Calculated properties

Task: estimate the r2SCAN + SOC result for CuNbS₃ (Pnma) (remark: The undoped crystal's own electrons and holes change the coefficient by 10 μV/K or more up to 10¹⁹ per cm³ at 600 K and up to 10²⁰ at 900 K, and the second set's often at heavier doping and lower temperature too. Those values hang on the gap, and on giving electrons and holes the same relaxation time. r2SCAN usually makes a gap too narrow).
Answer: intrinsic carrier concentration ni at T = 300 K 6.7e+15 cm^-3, intrinsic carrier concentration ni at T = 600 K 2.6e+18 cm^-3 and intrinsic carrier concentration ni at T = 900 K 2.5e+19 cm^-3

Task: estimate the r²SCAN result for HgZn4SeTe4 (Cm) (+1.5% biaxial strain in the (001) plane).
Answer: calculated Eg (direct) 0.935 eV

Task: estimate the r²SCAN result for tin-119 Mössbauer spectra of Na₃AgSn₂O₆ (C2/m).
Answer: Sn isomer shift δ (vs. CaSnO₃ or SnO₂) 0.28 mm/s, tin quadrupole splitting Δ -0.17 mm/s, EFG Vzz (Sn) 1.85 ×10²¹ V/m² and tin electric field gradient (EFG) asymmetry parameter 0.71

Q: What does r²SCAN give for D019 TiAl₃?
A: The stiffness matrix element C11 is 228 GPa, the stiffness matrix element C12 is 69.7 GPa, the stiffness matrix element C13 is 60.3 GPa, the stiffness matrix element C33 is 192 GPa and the stiffness matrix element C44 is 75.1 GPa.

Q: What does r2SCAN+rVV10 give for Ca₅Sb₂ (C2/c)?
A: The ρλ along the worst axis is 102 ×10⁻¹⁶ Ω m² and the spin polarisation of the current is 91 %.

Q: What does r²SCAN give for Ti2Mn2IrPtAl2 (P-4m2)?
A: The bare plasma frequency ωpl is 1.89 eV, the Fermi velocity vF (rms) is 2.35 ×10⁵ m/s, the product of resistivity and mean free path is 35.6 ×10⁻¹⁶ Ω m², the minimum plasma energy ħω_p is 1.68 eV, the ωp,max is 1.99 eV and the product of resistivity and electron mean free path along the most favourable axis is 35.5 ×10⁻¹⁶ Ω m².

Q: What does SCAN give for Ga₂AlPSb₂ (P3m1) (remark: doubtful: it includes the strain energy of another functional's geometry)?
A: The E_form is -0.26 eV/atom.

Task: estimate the WC result for Sc3Ru3Ge2Si (P-62m) (remark: doubtful: it includes the strain energy of another functional's geometry).
Answer: E_form -0.93 eV/atom

Task: estimate the r²SCAN result for Y₃Zn₂Ge₄ (C2/m).
Answer: R at λ = 450 nm 51 %, R at λ = 550 nm 52 %, R at λ = 633 nm 52 % and R at λ = 650 nm 52 %

Q: What does r2SCAN+rVV10 give for BaPdP (P21/c)?
A: The density ρ is 6.12 g/cm^3, the formation energy with respect to competing phases is 9 meV/atom and the E_coh is 4.51 eV/atom.

Task: estimate the r2SCAN+rVV10 result for Y₃NTe₃ (P2₁/c).
Answer: effective electron mass along c* 0.71 m_0, electron effective mass along the a axis 1.6 m_0 and electron effective mass along the b axis 1.6 m_0

Task: estimate the PET-MAD-S 1.6 (machine-learned potential) result for Pb₂ZnSnTe₄ (P4/mmm) (remark: without LO-TO splitting).
Answer: ω_max(Γ) 135 cm⁻¹

Q: What does r²SCAN give for LiCa₂Ge₃ (Pnnm)?
A: The atomic volume is 22.3 A^3/atom.
In experiments on it, the volume is 22.54 Å³/atom (diffraction).

Task: estimate the r2SCAN+rVV10 result for Cs2HfTe3 (Cmcm).
Answer: atomic volume 43.8 A^3/atom

Task: estimate the r²SCAN result for SrMg₂IrGa (P4/mmm).
Answer: E_form -0.41 eV/atom

Task: estimate the r²SCAN result for Cm(HF)(BF4)2F (P21/m).
Answer: atomic volume 12.0 A^3/atom

Q: What does r2SCAN+rVV10 give for the Tl (0001) (P6₃/mmc)/ZnGa₂O₄ (111) (Fd-3m) interface (remark: this method failed a lab check: work of separation)?
A: The ideal work of separation is 1.70 J m-2.

Q: What does r2SCAN with HSE06 band edges give for an Al dopant on a Ti site (Al_{Ti}) in Sr₂TiO(PO₄)₂ (Cc) (remark: further charges may be stable)?
A: The E(−/0) - E_VBM is 1.57 eV and the E_CBM - E(−/0) is 2.97 eV.

Task: estimate the r²SCAN result for Nb5Ge3 (P63/mcm).
Answer: σ_abs/V for a small spherical nanoparticle in water at λ = 400–700 nm 12 μm²/μm³ and σ_abs/V for a small spherical nanoparticle in water at λ = 700–1350 nm 4.3 μm²/μm³

Q: What does PET-OMat-S (machine-learned potential) give for Au₄Si₃Sb (I4/mmm)?
A: The lowest ω_opt(Γ) (< 0 if imaginary) is -28.09 cm⁻¹.

Q: What does r²SCAN give for Zr₃Mn₃Co₃Si₂Ge (Imm2)?
A: The maximum phonon frequency at Γ (simulation cell) is 340.2 cm⁻¹ and the ΔH_mix relative to ZrMnCoGe (F-43m) and ZrMnCoSi (F-43m) is -0.105 meV/atom.

Q: What does r²SCAN give for RbIrF₆ (P-1)?
A: The hole mass along an axis tilted 6° from [111] is 41 m_0.

Task: estimate the r²SCAN result for Bi4MgO8 (P1).
Answer: shear modulus μ 29.5 GPa, E 77.5 GPa, negative ratio of transverse to axial strain 0.31, density ρ 8.10 g/cm^3, B 61.2 GPa and Ranganathan–Ostoja-Starzewski anisotropy index 4.1

Q: What does PBEsol give for a (001) slab of BaPtGa (P2₁3) (10.2 Å thick film)?
A: The calculated electronic band gap is 0.00 eV.